DFT results

Calculations on W₄Cr₃ (space group P6/mmm) with r2SCAN meta-GGA yield a bare intraband plasma frequency ħω_p of 4.46 eV, an unscreened plasma energy (minimum over polarisation directions) of 4.26 eV, a lowest volume plasmon energy E_p of 11.00 eV, a total solar absorptance of an opaque surface of 36 %, a daylight transmittance of a 10 nm film of 13 % and a width of the hyperbolic region of 0.00 eV.

Calculations on Na₃LaNd₂Te₆ (space group C2/m) with r2SCAN+rVV10 yield a shortest Nd–Te bond length of 3.18 Å, a shortest Na–Te bond length of 3.21 Å and a shortest La–Te bond length of 3.22 Å.

With r2SCAN+rVV10, we obtain for Cs₂PbCl₂F₂ (space group I4/mmm) a ΔE_f of -2.42 eV atom⁻¹.

Calculations on BaUI6 (space group Cc) with r2SCAN+rVV10 yield an energy above hull (E_hull) of 26 meV per atom, an energy of cohesion of 3.54 eV atom⁻¹, a calculated density of 5.03 g/cm³ and a formation enthalpy with spin-orbit coupling of -1.406 eV atom⁻¹.

With HSE06 with spin–orbit coupling, we obtain for conduction electrons in dicopper tin trisulfide (space group Cmc2₁) a Seebeck coefficient S at T = 300 K and doping concentration 1e+18 cm⁻³ of -242 uV/K, a Seebeck coefficient S at T = 300 K and doping concentration 1e+19 cm⁻³ of -90 uV/K and a Seebeck coefficient S at T = 300 K and doping concentration 1e+20 cm⁻³ of -28 uV/K.

With r2SCAN meta-GGA, we obtain for KLiMnSe2 (space group I-4m2) a Bader volume averaged over K sites of 22.8 Å3, a Bader volume averaged over Li sites of 3.5 Å3, a Bader volume averaged over Mn sites of 15.2 Å3 and a Bader volume averaged over Se sites of 39.7 Å3.

Calculations on K₄Na₂SbBi (space group P6̄m2) with revTPSS yield a calculated band-gap energy of 0.21 eV.

With r2SCAN meta-GGA, we obtain for VRhPt₆ (space group P4/mmm) a N(E_F) with SOC of 1.27 per eV per atom and a cohesive energy with SOC of 5.36 eV atom⁻¹.

Calculations on Ru₂CoPt₄Cu (space group P4/mmm) (-0.5% (001) biaxial strain) with DFT (PBEsol) yield an out-of-plane strain ε_⊥ for the (001) orientation of 0.544 %.

With r2SCAN+U, we obtain for Mn2FeSnO6 (space group P1) a ratio of bulk to shear moduli (K/G) of 2.49, a speed of sound (longitudinal) of 6.96 km/s, a transverse wave speed c_T of 3.56 km/s, an average sound speed v_avg of 3.99 km/s, a Debye characteristic temperature of 533 K and a theoretical minimum κ_L of 1.6 W m-1 K-1.

With r2SCAN meta-GGA, we obtain for BaGa2Sn2 (space group I4/mmm) a ΔE_f of -0.41 eV atom⁻¹.

With r2SCAN meta-GGA, we obtain for NbWZn₄ (space group F4̄3m) a plasma frequency of 3.65 eV, an rms electron group velocity at E_F of 4.34 ×10⁵ m/s and a product of resistivity and mean free path of 17.4 ×10⁻¹⁶ Ω m².

Calculations on Ba₂BiMnS₅ (space group Cmc2₁) (T = 300 K) with r2SCAN+rVV10 yield a median free path ℓ of the phonons that carry heat of 15 nm, a κ-weighted median phonon speed of 1.6 km/s and a median τ of heat-carrying phonons of 7.9 ps.

Calculations on V_Ni in lapieite (CuNiSbS₃) with HSE06 hybrid DFT yield a double acceptor level (−/2−) above E_v of 0.57 eV and a double acceptor level (−/2−) below E_c of 0.86 eV.

Calculations on NiIrF₆ (space group P3̄1c) with r2SCAN+U yield an energy above hull (E_hull) of 9 meV per atom, a calculated density of 6.39 g/cm³ and a formation enthalpy with spin-orbit coupling of -1.933 eV atom⁻¹.

Calculations on CuSn₂GaO₄ (space group C2/m) (uniaxial [001] strain of +3%) with r2SCAN meta-GGA (remark: without LO-TO splitting) yield an ω_max(Γ) of 645 cm⁻¹.

With r2SCAN meta-GGA, we obtain for crystalline ScVC₂ deposited on HfSiO₄, interfacial oxygen 2 nm⁻² (remark: a learned potential made the glass; this method failed its lab check) an effective work function of the metal on the dielectric of 3.759 eV.

Calculations on RhIrCuSi (space group F-43m) with r2SCAN meta-GGA yield a 4d-projected local density of states at the Fermi level per eV per rhodium atom of 0.41, a 5d-projected local density of states at the Fermi level per eV per iridium atom of 0.41, a 3d-projected local density of states at the Fermi level per eV per copper atom of 0.17 and a 3p-projected local density of states at the Fermi level per eV per silicon atom of 0.091.

Calculations on melt-quenched amorphous As₁₉Se₃₇S₄₄ (at.%) with r2SCAN+rVV10 (remark: a learned potential made the glass) yield a mass density (ρ) of 3.31 g/cm³.

With r2SCAN+rVV10, we obtain for indium selenide chloride(1 0 0) surface (space group P2₁/c) a specific surface energy of 0.11 J/m^2.

With r2SCAN+rVV10, we obtain for ordered Hg₀.₅Zn₀.₅S (space group Pnma) a ΔE_f of -0.53 eV atom⁻¹.

With r2SCAN meta-GGA, we obtain for gamma′-Ni3Al (space group Pm-3m) (+3.6% biaxial strain in the (110) plane, other dimensions held) a density of states within about 0.2 eV of the Fermi energy of 0.592 states/eV per atom, an average band velocity magnitude at E_F of 2.980 10⁵ m/s, a near-E_F spin polarization of -61.79 %, a largest on-site spin moment of 0.372 μ_B, an elastic strain energy of 39.23 meV per atom and an average in-plane stress (σ_xx + σ_yy)/2 (tensile > 0) of 14.52 GPa. As measured, unstrained Ni3Al (cubic Cu3Au type (L1_2), Pm-3m) has an ordered moment of 0.075 μB (for Ni, magnetisation).

Calculations on Cs2BaV3F12 (space group C2/m) with HSE06 hybrid DFT yield a calculated band gap in one spin channel of 7.89 eV.

With r2SCAN meta-GGA, we obtain for Sc₃Hf₂TiN₆ (space group C2/m) an incompressibility of 244 GPa.